Within LDA, Al5P2Sb3 (I-4m2) is found to have a formation energy from the elements of -0.31 eV/atom.
F6NiSr (R-3) was studied in r²SCAN+U, where its formation energy from the elements equals -2.62 eV/atom.
Within PET-OMat (a learned potential that was trained on PBE), at its own relaxed structure and not DFT's, CsCl-type zirconium cobalt is found to have a formation energy from the elements of -0.31 eV/atom. As measured, it has a formation enthalpy of -71.6 kJ/mol (298 K, direct synthesis calorimetry).
B4Cr2MgV (Pmmm) was studied in SevenNet-l3i5 (machine-learned potential), where its formation energy from the elements equals -0.48 eV/atom.
Within MACE-MPA-0 (machine-learned potential), BaTa2O6 (barium metatantalate) (Pbam) is found to have a formation energy from the elements of -3.18 eV/atom.
Ag10CaSr (Pmmm) was studied in r2SCAN, where its formation energy from the elements equals -0.17 eV/atom.
Within WC, SrCd2N2 (P-3m1) is found to have a formation energy from the elements of -0.34 eV/atom.
Within PET-OMat-S (machine-learned potential), MgLaMn2Al (I-4m2) (remark: doubtful: it relaxed to a cell whose proportions differ from the given one's by over 8%) is found to have a formation energy from the elements of 0.09 eV/atom.